Computed values

With r2SCAN+rVV10, we obtain for As substituting for S (site 2 of 2) in In2Ga2SSe3 (P1) (1 in 4) (remark: doubtful: the moment doesn't fit the electron count, so bands are partly filled on this k-mesh) a calculated widest gap near the Fermi level of 0.666 eV and a calculated gap between filled and empty levels of 0.000 eV.
Calculations on Ca incorporated on the Y sublattice (Ca(Y)) in tetragonal YGaAl6N8 (No. 111) (1-in-4 replacement) with HSE yield a calculated widest gap near the Fermi level of 3.367 eV, a calculated gap between filled and empty levels of 0.000 eV, a net spin moment of the cell of 1 μB and a largest spin moment on one atom of 0.119 μB.
In experiments on undoped Ag3PS4 (Pmn21), the band gap is 2.43 eV (powder, diffuse reflectance). Calculations on Co substituting for P in Ag3PS4 (Pmn21) (1 in 4) with DD-RSH-CAM (remark: doubtful) yield a calculated widest gap near the Fermi level of 1.270 eV.
With r2SCANh, we obtain for Bi incorporated on the Zn sublattice (Bi(Zn)) in orthorhombic silver tetraiodozincate (Ag2ZnI4) (No. 31) (1-in-4 replacement) a calculated widest gap near the Fermi level of 1.571 eV, a calculated gap between filled and empty levels of 1.571 eV, a net spin moment of the cell of 1 μB and a largest spin moment on one atom of 0.399 μB.
With HSE, we obtain for vanadium incorporated on the Nb sublattice in rhombohedral perovskite potassium niobate (25% V-doped) a calculated widest gap near the Fermi level of 3.834 eV and a calculated gap between filled and empty levels of 3.834 eV.
Calculations on a neutral Se vacancy (V(Se)) (site 2 of 5) in monoclinic Hf4SnSe10 (No. 12) (supercell of 30 atoms) with HSE06+D3(BJ) yield a calculated widest gap near the Fermi level of 0.302 eV and a calculated gap between filled and empty levels of 0.182 eV.
Calculations on a neutral S vacancy (V(S)) (site 3 of 6) in trigonal CdZn3S3Se (No. 156) (supercell of 48 atoms) with HSE yield a calculated widest gap near the Fermi level of 1.867 eV and a calculated gap between filled and empty levels of 1.867 eV.
Calculations on N incorporated on the O sublattice (N(O)) (site 3 of 3) in monoclinic BeV2O6 (No. 5) (4.17% N-doped) with HSE yield a calculated widest gap near the Fermi level of 2.608 eV, a calculated gap between filled and empty levels of 2.608 eV, a net spin moment of the cell of 1 μB and a largest spin moment on one atom of 0.696 μB.
Calculations on IrBiTe (P213) with HSE (remark: doubtful: the k-points may have missed a band edge, or a crossing of bands) yield a calculated widest gap near the Fermi level of 1.208 eV and a calculated gap between filled and empty levels of 1.208 eV.
With rev-vdW-DF2, we obtain for Ta incorporated on the Sn sublattice (Ta(Sn)) (next to 6 Se) in trigonal HfSnS2Se2 (No. 156) (1-in-8 replacement) (remark: doubtful: the moment doesn't fit the electron count, so bands are partly filled on this k-mesh) a calculated widest gap near the Fermi level of 0.251 eV and a calculated gap between filled and empty levels of 0.000 eV.
Calculations on Ga6AlAs7 (R3) with GGA-PBEsol yield a calculated widest gap near the Fermi level of 0.636 eV and a calculated gap between filled and empty levels of 0.636 eV.
In the lab, Al0.8Ga0.2Sb (alloy, F-43m) shows a band gap of 1.49 eV (300 K, cast ingot, p-type 8.6e17 to 2.8e18 cm-3, optical). Calculations on a neutral Ga-on-Al antisite in GaAl4Sb5 (I-4) (30-atom cell) with B3LYP yield a calculated widest gap near the Fermi level of 2.022 eV and a calculated gap between filled and empty levels of 2.022 eV.
With HSE, we obtain for a neutral O vacancy (4-fold site) in MgCoCuO4 (Imma) (28-atom cell) a calculated widest gap near the Fermi level of 1.029 eV, a calculated gap between filled and empty levels of 1.029 eV, a net spin moment of the cell of 8 μB and a largest spin moment on one atom of 1.724 μB.
In experiments on undoped ScNbO4 (monoclinic wolframite-type, P2/c), the band gap is 4.8 eV (powder, UV-vis diffuse reflectance). Calculations on Ge incorporated on the Nb sublattice (Ge(Nb)) in wolframite-type scandium niobate (1-in-8 replacement) with GGA-PBEsol yield a calculated widest gap near the Fermi level of 3.370 eV and a calculated gap between filled and empty levels of 0.000 eV.
When undoped Cu2ZnSnSe4 (I-4) is measured, the band gap is 1.04 eV. With HSE, we obtain for Mg substituting for Cu in Cu2ZnSnSe4 (I-42m) (1 in 8) (remark: doubtful) a calculated widest gap near the Fermi level of 0.479 eV.
Measurements on CdSiAs2 (I-42d) find a band gap of 1.55 eV (chalcopyrite, at Γ). With DD-RSH-CAM, we obtain for chalcopyrite CdSiAs2 (I-42d) a calculated widest gap near the Fermi level of 1.420 eV and a calculated gap between filled and empty levels of 1.420 eV.
Experiment gives undoped CdGeP2 (chalcopyrite, I-42d) a band gap of 1.72 eV (298 K, direct). Calculations on Mg substituting for Ge in chalcopyrite CdGeP2 (I-42d) (1 in 8) with HSE (remark: doubtful: the run may have ended in a false, metastable or unconverged electronic or spin state) yield a calculated widest gap near the Fermi level of 1.545 eV.
Calculations on a neutral Bi vacancy (V(Bi)) (site 1 of 3) in triclinic MgBi4O8 (No. 2) (supercell of 26 atoms) with TPSS yield a calculated widest gap near the Fermi level of 0.499 eV and a calculated gap between filled and empty levels of 0.000 eV.
Calculations on Ga incorporated on the Zn sublattice (Ga(Zn)) (site 1 of 3) in trigonal CdHg2Zn3S6 (No. 156) (1-in-12 replacement) with r²SCAN yield a calculated widest gap near the Fermi level of 0.597 eV and a calculated gap between filled and empty levels of 0.000 eV.
In the lab, undoped CuInTe2 (chalcopyrite, I-42d) shows a band gap of 0.95 eV (298 K). Calculations on Ca incorporated on the In sublattice (Ca(In)) in tetragonal copper indium telluride (CuInTe2) (No. 122) (1-in-8 replacement) with HSE yield a calculated widest gap near the Fermi level of 0.998 eV and a calculated gap between filled and empty levels of 0.000 eV.
Calculations on a neutral Cd vacancy (V(Cd)) (site 2 of 2) in trigonal MgCdS2 (No. 156) (supercell of 32 atoms) with rSCAN yield a calculated widest gap near the Fermi level of 2.454 eV and a calculated gap between filled and empty levels of 0.000 eV.
With r²SCAN, we obtain for O substituting for C (5-fold site) in Mg2C3 (Pnnm) (8.33% O) a calculated widest gap near the Fermi level of 1.803 eV and a calculated gap between filled and empty levels of 1.803 eV.
In experiments on undoped SnNb2O6 (C2/c), the band gap is 2.3 eV. Calculations on V substituting for Nb in SnNb2O6 (C2/c) (1 in 8) with r²SCAN yield a calculated widest gap near the Fermi level of 1.306 eV and a calculated gap between filled and empty levels of 1.306 eV.
Calculations on Ag substituting for Sn in a sheet of SnAt2 (1 in 12) with r²SCAN yield a calculated widest gap near the Fermi level of 1.946 eV and a calculated gap between filled and empty levels of 0.000 eV.